Within r²SCAN, rhombohedral Ta2NbFe9 (R-3m) is found to have a magnitude of e²qQ/h at the Nb site of 57.4 MHz and a position of the highest-frequency peak in the niobium NQR spectrum of 9.57 MHz. Within r2SCAN+rVV10, rhombohedral C12H36I4O6S6Zn (R-3) is found to have a volume per atom of 11 Å^3/atom. Within PBE+U, LaV4Cu3O12 (C2/m) is found to have a net spin moment of 0.1 Bohr magnetons per atom. Within rVV10, trigonal HfVTi2S8 (P3m1) is found to have a lowest zone-center optical phonon frequency (negative if imaginary) of -129.7 1/cm. La on Hg's site in MgHgZn2S4 (I-42m) was studied in DD-RSH-CAM (remark: further charges may be stable), where its transition level ε(+/-) measured from the VBM equals 3.20 eV and its transition level ε(+/-) measured down from the CBM equals 0.10 eV. Within HSE12s, tetragonal SrRhGa6 (P4/mmm) is found to have a calculated electronic band gap of 0.0 eV. orthorhombic Zn2TiON2 (Cmc21) was studied in r²SCAN, where its spontaneous polarization P_s equals 112 μC/cm2, its upper limit of the energy barrier to polarisation reversal equals 102 meV atom⁻¹, its upper limit on the depth of the polar energy well equals 78.6 meV atom⁻¹, its upper limit of the intrinsic coercive field equals 48.3 MV/cm and its E_nonpolar − E_polar equals 78.6 meV atom⁻¹. tetragonal TmCu2Ge2 (I4/mmm) was studied in phonons alone in r2SCAN, at 300 K, where its electron λ_mfp (300 K, r2SCAN) equals 15.5 nm. a tetragonal Ca4Pt3Au(001) slab (P4/mmm) (a half layer of PtAu termination above 2 Ca) was studied in r²SCAN, where its WF equals 4.0 eV. Within r2SCAN+rVV10, monoclinic C4H6CuO6 (P21/c) is found to have an energy above the convex hull of 152 meV atom⁻¹, a cohesive energy per atom of 4.67 eV/atom and a volumetric mass density of 2.39 g/cm3. trigonal Na2SnBr6 (P-31m) was studied in r2SCAN+rVV10, where its B_0 equals 12 GPa. Within GGA-PBEsol, the (100) surface of Ti3Ni13 (P4/mmm) is found to have an E_surf of 2.7 J m⁻². Within r2SCAN + spin-orbit coupling, CaCu2O2 (I41/amd) is found to have an intrinsic σ/τ along the a axis at 900 K of 0.00038 ×10¹⁸ per Ω m s and an intrinsic σ/τ along c at 900 K of 0.00023 ×10¹⁸ per Ω m s. triclinic Rb(O2)F2 (P-1) was studied in r2SCAN+rVV10, where its net spin moment equals 0.0 Bohr magnetons per atom. A Pr-for-Sc substitution (Pr_Sc) in thortveitite-type Sc2Si2O7 was studied in r2SCAN with HSE06 band edges (remark: 4f levels left out), where its transition level ε(+/0) measured from the VBM equals 1.07 eV and its transition level ε(+/0) measured down from the CBM equals 5.32 eV. cubic La6YCd (Fm-3m) was studied in PBEsol with the coupling to phonons, where its electronic specific heat coefficient γ equals 43.99 mJ/(mol K²). tetragonal Mg2Rh5InB2 (P4/mbm) was studied in r²SCAN, where its electric field gradient V_zz at Mg equals -0.25 ×10²¹ V/m², its (V_xx − V_yy)/V_zz at the Mg site equals 0.41, its magnitude of e²qQ/h at the Mg site equals 1.19 MHz, its position of the highest-frequency peak in the magnesium NQR spectrum equals 0.347 MHz, its electric field gradient V_zz at In equals 3.99 ×10²¹ V/m² and its (V_xx − V_yy)/V_zz at the In site equals 0.00. Within r²SCAN, Ni2Pd (I4/mmm) is found to have a d ln μ/d ln V of the magnetic moment μ of 0.48 and a modulus of hydrostatic compression of 200 GPa. Within r²SCAN, CaMg6Cu6 (Immm) is found to have a ρλ figure of merit along the worst transport axis of 12.5 ×10⁻¹⁶ Ω m². hexagonal CaAgP (P-62m) was studied in r²SCAN, where its Pugh's ratio B/G equals 1.63, its longitudinal sound velocity equals 5.17 km/s, its speed of sound (transverse waves) equals 3.00 km/s, its v_m equals 3.33 km/s, its θ_D equals 366 K and its amorphous limit of the lattice thermal conductivity equals 0.85 W m⁻¹ K⁻¹. tetragonal RhCu6Au (P4/mmm) was studied in r²SCAN, where its mean Rh Bader volume equals 15.7 Å^3, its mean Cu Bader volume equals 11.2 Å^3 and its mean Au Bader volume equals 17.9 Å^3. Ti2CAs (P63/mmc) was studied in r²SCAN, where its 4p orbital population per As atom (occupied states) equals 3.7 and its E_F-referenced center of mass of the occupied As 4p partial DOS equals -3.45 eV. Within r²SCAN, V5Ni7 (C2/m) is found to have a d_NN(V–V) of 2.45 angstrom and a V–Ni nearest-neighbor distance of 2.46 angstrom. rhombohedral BaPtCl6 (R-3m) was studied in r2SCAN+rVV10, where its Pt–Cl nearest-neighbor distance equals 2.33 angstrom and its Ba–Cl nearest-neighbor distance equals 3.23 angstrom. bixbyite Y2O3 (at a temperature of 600 K) was studied in r²SCAN, where its 50% quantile of the κ_L-weighted phonon frequency distribution equals 60 1/cm and its 90% quantile of the κ_L-weighted phonon frequency distribution equals 143 1/cm. La2MgGaS5 (Cmc21) was studied in r²SCAN, where its lanthanum 5d density of states at the Fermi energy per eV per lanthanum atom equals 0.37, its lanthanum 4f density of states at the Fermi energy per eV per lanthanum atom equals 0.12, its gallium 4s density of states at the Fermi energy per eV per gallium atom equals 0.24, its gallium 4p density of states at the Fermi energy per eV per gallium atom equals 0.12 and its sulfur 3p density of states at the Fermi energy per eV per sulfur atom equals 0.043. orthorhombic Ta2VO7 (Cmmm) was studied in r2SCAN+U+rVV10, where its ΔE_f equals -2.9 eV/atom. Within r2SCAN+rVV10, SnSO4 (P-1) is found to have a volume per atom of 14 Å^3/atom. Experimentally, SnSO4 (Pnma) has a volume of 13.87 Å³/atom (diffraction). Within r²SCAN, monoclinic Ba7Pd4Pt (Cm) is found to have an intraband plasma frequency of 2.26 eV, a r.m.s. Fermi speed of 3.80 ×10⁵ m/s, a ρλ of 38.3 ×10⁻¹⁶ Ω m², a min. plasma freq. of 1.86 eV, an ω_p,max of 2.59 eV and an electrical resistivity times electron mean free path (ρ·λ) for transport along the best axis of 31.6 ×10⁻¹⁶ Ω m². Within r²SCAN, a rhombohedral Fe4AlSi3(02-21) slab (R3) is found to have an E_surf of 2.1 J m⁻². Within r²SCAN, rhombohedral Ba2NiRhZn6 (R-3m) is found to have a ρλ figure of merit along the worst transport axis of 39.1 ×10⁻¹⁶ Ω m². Fe7Ge4 (Cmcm) was studied in PBEsol+DMFT at 600 K with a fixed double counting, where its share of the density of states projected onto magnetic ions at the poorer gap edge in dynamical mean-field theory (0 if there is no gap or a wide band sets it) equals 0.00 % and its mean persistent Fe moment (DMFT) equals 1.33 μB.